When layered perovskite Sr2MoO4 (space group I4/mmm, no. 139) (+1% [001] uniaxial strain) is calculated with r2SCAN, the volume is 14.2 Å3/atom.
When Si7C (space group Pm) is calculated with Tersoff (force field), the volume is 17.0 Å3/atom.
We ran HSE06+D3 on PbTe (space group Cmcm, no. 63) and found that its volume is 31.6 Å3/atom. Experiment gives PbTe (Fm-3m) a volume of 33.90 Å³/atom (diffraction).
When W3Au (space group Pm-3n, no. 223) is calculated with PET-OMat-S (machine-learned potential), the volume is 16.4 Å3/atom.
We ran r2SCAN on Ti3MnFe4Co4AlSi3 (space group P4/mmm, no. 123) and found that its volume is 11.4 Å3/atom.
When SrCoSb2S5 (space group Cmcm, no. 63) is calculated with r2SCAN, the volume is 25.5 Å3/atom.
When Ba6ZnIn3 (space group P2_1/m, no. 11) is calculated with r2SCAN, the volume is 40.2 Å3/atom.
We ran PBEsol on Rb2NbSeBr4Cl (space group I4mm, no. 107) and found that its volume is 30.9 Å3/atom.
We ran r2SCAN on Y3Pd5 (space group Cmcm) and found that its volume is 19.6 Å3/atom.
We ran r2SCAN on Sr2BiTaO6 (space group C2/m, no. 12) and found that its volume is 14.8 Å3/atom.
When HfCu5Al7 (space group Imm2, no. 44) is calculated with r2SCAN, the volume is 14.1 Å3/atom.
When LaZn2Ga2 (space group I4/mmm, no. 139) is calculated with r2SCAN, the volume is 19.5 Å3/atom.
We ran TM on Au2CoSn (space group P4/mmm, no. 123) (remark: doubtful: it relaxed to a cell whose proportions differ from the given one's by over 8%) and found that its volume is 17.3 Å3/atom.
When TaNbMo3 (space group R3m, no. 160) is calculated with r2SCAN, the volume is 16.5 Å3/atom.
When cubic Laves phase ZrV2 is calculated with r2SCAN, the volume is 17.0 Å3/atom. As measured, it has a volume of 17.15 Å³/atom (diffraction).
When NbFeC (space group P4/nmm, no. 129) is calculated with r2SCAN, the volume is 11.8 Å3/atom.